Ca2LuRuO6 (space group C2/m) / r²SCAN / distance to the next valence band of its spin: 0.07 eV
BeCdSi2As4 (space group I-4) / GGA-PBEsol (remark: doubtful) / mean electronic relative permittivity: 12.58 / long-wavelength refractive index (mean over directions): 3.547
BaMoN3 (space group C2/m) / r²SCAN / electrons per atom (filled shells, Ba 5p): 5.9 / band centre from the valence band top (filled shells, Ba 5p): -12.80 eV / electrons per atom (filled shells, Mo 4d): 3.9 / band centre from the valence band top (filled shells, Mo 4d): -4.35 eV / electrons per atom (filled shells, N 2p): 4.0 / band centre from the valence band top (filled shells, N 2p): -3.66 eV
Hg3S2Se (space group C2/c) / AM05 (remark: doubtful) / hole mass (harmonic mean over directions): 0.805 m_e
BaLa2MgO5 (space group Immm), (110) surface / r²SCAN / surface energy: 1.0 J/m²
CdZn3Ge4N8 (space group P1) / r2SCAN+rVV10 / formation energy: -0.3 eV per atom
Sc2V2O7 (space group C2/m) / r2SCAN+U / electron density of states mass: 2.1 m_e / effective density of conduction states at 300 K: 7.5e+19 per cm³ / distance to the next conduction band of its spin: 0.19 eV / distance to the conduction bottom of the other spin: 1.23 eV / hole mass: 2.9 m_e / hole density of states mass: 2.8 m_e
RbAgSiCl6 (space group P312) / LDA / elastic constant C11: 40.05 GPa / elastic constant C12: 34.07 GPa / elastic constant C13: 20.12 GPa / elastic constant C33: 19.22 GPa / elastic constant C44: 12.78 GPa
Mg2TeS (space group I-42d) / r2SCAN+rVV10 / nearest neighbours (Mg–S): 2.47 Å / nearest neighbours (Mg–Te): 2.77 Å
Ta3C2 (space group R-3m) / r²SCAN / formation energy: -0.7 eV per atom
TiNbMo (space group P3m1) / r²SCAN / electron phonon coupling lambda: 0.78 / three lowest branches share of lambda: 46 % / superconducting temperature: 6.7 K / superconducting temperature anisotropic: 7.1 K / superconducting temperature by McMillan's formula: 7.2 K / superconducting temperature by Allen and Dynes formula: 7.5 K
melt-quenched amorphous Ni–Al–Si–B (50 at.% Ni, 29 at.% Al, 9 at.% Si and 12 at.% B) / r²SCAN (remark: a learned potential made the glass; some cells are partly ordered; not converged) / thermopower at 300 K: 0.0 μV/K
Na3LiNp2N6 (space group C2/m) / r²SCAN / electron mass (along b): 3.1 m_e / electron mass (at 5° from a): 3.6 m_e / electron mass (at 5° from the normal to the ab plane): 9.9 m_e
tetragonal KMnF3 (space group I4/mcm) / r2SCAN+U / mean Bader basin volume (K): 18.7 Å³ / mean Bader basin volume (Mn): 9.7 Å³ / mean Bader basin volume (F): 15.0 Å³
Pd6B (space group Fddd) / r²SCAN / reflectance (450 nm): 57 % / reflectance (550 nm): 60 % / reflectance (633 nm): 63 % / reflectance (650 nm): 64 %
IO2F (space group Cc), biaxially strained by +1% in the (010) plane / r2SCAN+D3(BJ) (remark: doubtful: it relaxed to a cell whose proportions differ from the given one's by over 8%) / lowest optical phonon at the zone centre (negative if imaginary): 90.95 cm⁻¹
Pd6Au2BP (space group R-3) / r²SCAN / permittivity at 633 nm (ε1): -0.11 / permittivity at 633 nm (ε2): 21
Al2InGaSe2S2 (space group P1) / r2SCAN+D3(BJ) / volume: 25 Å³ per atom
YZr2F11 (1 0 0) surface (space group Ibam), top layer F (out of ZrF), then 2 F, Zr (out of ZrF) and 2 F, from the bulk band edges / HSE / surface ionization energy: 12.5 eV
Mg3CdSSeTe2 (space group Cm) / r²SCAN / lowest optical phonon at the zone centre (negative if imaginary): 57.52 cm⁻¹ / mean electronic relative permittivity: 5.035 / long-wavelength refractive index (mean over directions): 2.244
Sc4O3N (space group Pm-3m) / r²SCAN / nearest neighbours (Sc–N): 2.23 Å / nearest neighbours (Sc–O): 2.23 Å
CaPdP2O7 (space group Imma) / r2SCAN+SOC / valence spin splitting: 0.00 meV / valence spin splitting coefficient α: 0.00 eV Å / conduction spin splitting: 0.00 meV / conduction spin splitting coefficient α: 0.00 eV Å
GaAsSb (12.5% Sb)/AlGaAs (25% Al) grown on GaAs(001) / HSE06+SOC / electron barrier from the first layer into the second: 0.205 eV / hole barrier from the first layer into the second: 0.362 eV / theoretical first layer's gap: 1.06 eV / theoretical second layer's gap: 1.62 eV
Ba3ZnSi2 (space group P21/c) / r²SCAN / highest polar longitudinal frequency: 387 cm-1
Li4TiOsO6 (space group C2) / r²SCAN / mean Bader charge (Li): 0.90 e / mean Bader charge (Ti): 2.20 e / mean Bader charge (Os): 1.94 e / mean Bader charge (O): -1.29 e
RbSrVCl6 (space group P312) / r2SCAN+U+rVV10 / electron density of states mass: 5.3 m_e / effective density of conduction states at 300 K: 3.1e+20 per cm³ / distance to the next conduction band of its spin: 1.48 eV / distance to the conduction bottom of the other spin: 1.22 eV / hole mass: 13 m_e / hole density of states mass: 7.9 m_e
Rh4Ni (space group I4/m), at a pressure of 5 GPa / SG4 / theoretical band gap: 0.0 eV
Ga2SnGeS6 (space group Fdd2) / PBE0 / volume: 25 Å³ per atom [lab value: volume = 23.79 Å³/atom (298 K, diffraction)]
MnAl2Sb2(PO4)6 (space group P2_1/c) / r2SCAN+U / volume: 12 Å³ per atom
AuCoS2 (space group P6_3/mmc) / r²SCAN / lattice constant a: 3.355 Å / lattice constant c: 13.81 Å / density: 7.897 g/cm³ / mean distance to the nearest neighbour: 2.263 Å
Zr3Zn (space group Pmmm) / HSE / volume: 21 Å³ per atom
ZrTaNbMoS8 (space group Cm), 1/1 superlattice / rev-vdW-DF2 / volume: 20 Å³ per atom